At the r²SCAN level, orthorhombic Ag1 Mg1 Sr2 in No. 38 shows an elastic constant (C44) of 12.2 GPa, an elastic constant (C55) of 11.4 GPa and an elastic constant (C66) of 14.3 GPa.

According to HSE06, trigonal Co4 Fe3 Pd3 in No. 156 has a density of states within about 0.2 eV of the Fermi level of 0.349 states/eV per atom, a spin polarisation near the Fermi level of -35.38 % and a largest spin moment on one atom of 3.216 μB.

At the PBEsol level, orthorhombic Cu2 Ni1 O3 (0 1 0) in No. 59 (slab thickness = 4.7 Å) (remark: not the ground state; doubtful) shows a largest spin moment on one atom of 0.151 μB.

According to HSE06, tetragonal Al4 La1 Nb2 in No. 139 has a bulk modulus of 112 GPa.

According to r²SCAN+rVV10, 1T-vanadium disulfide in No. 164 (remark: has imaginary modes) has a most imaginary phonon frequency of -61 cm-1.

At the HSE06 + spin-orbit coupling level, electrons in Hg2As3Br in C2/c shows a Seebeck coefficient at 900 K (doping 1e+18 per cm³) of -607 μV/K, a Seebeck coefficient at 900 K (doping 1e+19 per cm³) of -410 μV/K, a Seebeck coefficient at 900 K (doping 1e+20 per cm³) of -223 μV/K and a Seebeck coefficient at 900 K (doping 1e+21 per cm³) of -74 μV/K.

At the r²SCAN+U+rVV10 level, Tl4CrI6 in P4/mnc shows a formation energy of -0.69 eV/atom.

According to r²SCAN+U, monoclinic Ca2 F8 Sr1 V1 in No. 10 has a shear modulus of 37.9 GPa, a Young's modulus of 98.6 GPa, a Poisson ratio of 0.30, a density of 3.75 g/cm³, a hydrostatic bulk modulus of 82.0 GPa and a universal anisotropy index of 0.34.

At the r²SCAN+U+rVV10 shifted to the HSE06 gap level, rhombohedral Br6 Li2 W1 in No. 148 shows a refractive index at 589 nm (across c) of 2.32 and a refractive index at 589 nm (along c) of 2.19.

According to HSE06, orthorhombic Br4 O4 Sc1 Y3 in No. 38 has a calculated band gap of 5.24 eV.

At the r²SCAN level, hexagonal Ag5 Mg4 in No. 193 shows a permittivity at 633 nm (ε1) of -18 and a permittivity at 633 nm (ε2) of 14.

According to PBEsol, trigonal Cd5 Hg3 S8 in No. 156 ((0001) biaxial strain, ε∥ = -3%, ε⊥ = 0) has an energy relative to the unstrained cell of 20.36 meV/atom and a mean in-plane stress, positive in tension of -4.611 GPa.

At the r²SCAN level, Pd4ZnIn3 in P4/mmm (remark: metallic, and in good metals electrons carry most of the heat) shows a bulk over shear modulus of 4.09, a longitudinal sound speed of 4.20 km/s, a transverse sound speed of 1.80 km/s, a mean sound speed of 2.04 km/s, a Debye temperature of 238 K and a minimum lattice thermal conductivity of 0.67 W/(m K).

According to r²SCAN, TaRhAl2 in P4/mmm has a resistivity times mean free path along worst axis of 17.3 ×10⁻¹⁶ Ω m².

According to G0W0+BSE, 2H-strontium nickelate (at p = 6 GPa) has an energy of the lowest bright exciton of 3.534 eV and an onset of strong absorption (10 per μm) of 3.327 eV.

According to r²SCAN+U, KCoSbF6 in P3 has a magnetisation of 0.26 T.

At the AM05 level, trigonal C6 Si5 Sn1 in No. 156 shows a calculated smallest direct gap of 2.433 eV.

According to r²SCAN, hexagonal Cs1 O2 Sm1 in No. 194 has a vibrational free energy (50 K) of 40 meV/atom, a vibrational free energy (100 K) of 36 meV/atom, a vibrational free energy (200 K) of 18 meV/atom, a vibrational free energy (298 K) of -9 meV/atom, a vibrational free energy (600 K) of -133 meV/atom and a vibrational free energy (1000 K) of -356 meV/atom.

At the r²SCAN level, cubic O4 Pt3 Tl1 in No. 225 shows a nearest neighbours (Pt–O) of 2.02 Å, a nearest neighbours (Tl–O) of 2.39 Å and a nearest neighbours (Tl–Pt) of 3.42 Å.

At the HSE06 level, monoclinic F8 In2 Mo1 Na1 in No. 12 shows a calculated band gap of 3.37 eV.

At the r²SCAN with HSE06 band edges level, the V_Mg defect in orthorhombic MgSiP2 (magnesium silicon phosphide) in No. 33 (remark: further charges may be stable) shows a transition level above valence band (-1/-2) of 1.16 eV and a transition level below conduction band (-1/-2) of 1.38 eV.

According to r²SCAN, tetragonal Ga1 Ge4 Nb5 Rh5 in No. 82 has a mean energy of a set of vacancies of 2.28 eV.

According to PBEsol, CsK4F5 in C2/m has a static dielectric constant of 7.5.

According to RPA@r²SCAN, hexagonal Li1 Na1 O2 in No. 187 has a formation energy of -1.25 eV/atom.

At the r²SCAN level, tetragonal Mo2 Pt9 Zn1 in No. 123 shows a quadrupole coupling size (Zn) of 2.48 MHz and a highest NQR line (Zn) of 0.743 MHz.

At the HSE06 level, tetragonal MnGa2S4 (manganese thiogallate) in No. 121 shows a calculated least direct gap of 2.64 eV. As measured, MnGa2S4 (I-4) has a band gap of 3.75 eV (single crystal, along c, spectroscopic ellipsometry).

According to HSE06, cubic potassium antimonide (1 1 0) (K3Sb termination above K3Sb, from the bulk band edges) has a surface electron affinity of 1.76 eV. As measured, K3Sb (cubic, Fm-3m) has a surface electron affinity of 0.9 eV (p-type).

At the r²SCAN with HSE06 band edges level, the N_O defect in rhombohedral Al3 N1 O3 in No. 166 (in the growth limit that most favours this defect) shows a formation energy with Fermi level at valence band top (charge +3) of 1.14 eV and a formation energy with Fermi level at valence band top (charge -1) of 3.79 eV.

At the r²SCAN level, orthorhombic BeSeO3·H2O in No. 19 shows a mean electron effective mass of 2.50 m_e.

At the HSE06 level, orthorhombic Cu1 In1 La2 S5 in No. 62 shows a net magnetic moment of 0.00 μB/atom.

According to r²SCAN, cubic In3 Pu1 in No. 221 has a plasma frequency of 2.87 eV, a rms Fermi velocity of 3.59 ×10⁵ m/s and a resistivity times mean free path of 23.7 ×10⁻¹⁶ Ω m².

At the r²SCAN+U+rVV10 level, K3Cu2Br2Cl5 in I4/mmm shows a quadrupole coupling size (Br) of 201 MHz and a highest NQR line (Br) of 100 MHz.